{"compound": "TlMnInI4", "space_group": "P2_1/m, #11", "method": "r²SCAN+U+rVV10 shifted to the HSE06 gap", "direct absorption onset at α = 1 μm⁻¹ [eV]": 3.30, "calculated offset of the absorption onset above the band gap [eV]": 0.21, "direct absorption onset at α = 10 μm⁻¹ [eV]": 3.59, "direct optical absorption coefficient α at λ = 589 nm [per μm]": 0.00, "limiting efficiency of a 0.5-micrometre-thick solar cell based on the direct absorption spectrum [%]": 2.4}
{"compound": "CdIn6Cl8", "space_group": "R-3", "method": "r²SCAN+rVV10", "occupied Cl 3p band center relative to the valence band maximum [eV]": -2.82}
{"compound": "monocalcium aluminate (CaAl2O4)", "space_group": "P2_1/m, #11", "system": "Ca-site Ti, substitution level 1/4", "method": "PBEsol", "total spin moment m_s of the cell [Bohr magnetons]": 2, "maximum atom-resolved spin moment [Bohr magnetons]": 1.438}
{"compound": "TaAl5", "space_group": "P6_322, #182", "method": "rev-vdW-DF2", "volume [Å³ per atom]": 16.2}
{"compound": "AgReCl6", "space_group": "R-3, #148", "method": "r²SCAN", "Fermi-level DOS projected onto Ag 4d orbitals (per eV per Ag atom)": 0.25, "Fermi-level DOS projected onto Re 5d orbitals (per eV per Re atom)": 1.61, "Fermi-level DOS projected onto Cl 3p orbitals (per eV per Cl atom)": 0.30}
{"compound": "Hf9InAl2", "space_group": "P4/mmm, #123", "method": "r²SCAN", "electric field gradient V_zz at In [×10²¹ V/m²]": 1.66, "In-site field-gradient asymmetry parameter": 0.00, "magnitude of e²qQ/h at the In site [MHz]": 31.0, "highest In NQR frequency [MHz]": 5.17, "electric field gradient V_zz at Al [×10²¹ V/m²]": -0.15, "Al-site field-gradient asymmetry parameter": 0.00}
{"compound": "BaHfAsPO8", "space_group": "Cm", "method": "PBEsol", "remark": "doubtful", "electron effective mass m* [m0]": 1.56}
{"compound": "calcium magnesium metasilicate (CaMgSi2O6)", "space_group": "C2/c, #15", "system": "H at an interstitial site, growth conditions giving the lowest defect formation energy", "method": "r²SCAN with HSE06 band edges", "E_form at the VBM (q = +1) [eV]": -1.98, "E_form at the VBM (q = -1) [eV]": 5.89}
{"compound": "Ba2YMoO6", "space_group": "C2/m, #12", "method": "r²SCAN+U", "effective mass of electrons along the crystallographic b axis [m0]": 0.65, "conduction-band effective mass along a [m0]": 0.65}
{"compound": "ilmenite-type zinc metastannate", "space_group": "R-3, #148", "method": "HSE06", "calculated largest energy gap near the Fermi level [eV]": 3.425, "calculated HOMO-LUMO gap [eV]": 3.425, "measured": "band gap 3.7 eV (powder, optical absorption)"}
{"compound": "beta-lead dioxide", "system": "+1.5% (110) biaxial strain, out-of-plane dimension fixed", "method": "PBEsol", "lowest optical phonon frequency at Γ (imaginary shown as negative) [1/cm]": 50.74}
{"compound": "Ta6RuRh5", "space_group": "Immm", "method": "r²SCAN", "colour parameter L*": 79, "a*": -4, "CIE b*": -2, "C*_ab": 4}
{"compound": "Ti2CrCN2", "space_group": "Fmm2", "system": "at 12 GPa", "method": "HSE06", "net magnetization [μB per atom]": 0.00}
{"compound": "Sc2SbSe", "space_group": "Pmmn", "method": "PET-MAD-S 1.6 (machine-learned potential)", "bulk modulus [GPa]": 77}
{"compound": "Bi2Se4Cl7", "space_group": "P-1, #2", "method": "HSE06", "calculated minimum direct band gap [eV]": 1.64, "calculated fundamental gap including spin–orbit effects [eV]": 1.59, "calculated smallest same-k valence-to-conduction gap with SOC [eV]": 1.62}
{"compound": "AuInS2", "space_group": "P2_1, #4", "method": "r²SCAN+rVV10 shifted to the HSE06 gap", "calculated offset of the absorption onset above the band gap [eV]": 0.57, "direct absorption onset at α = 10 μm⁻¹ [eV]": 3.69, "direct optical absorption coefficient α at λ = 589 nm [per μm]": 0.34, "limiting efficiency of a 0.5-micrometre-thick solar cell based on the direct absorption spectrum [%]": 17.4}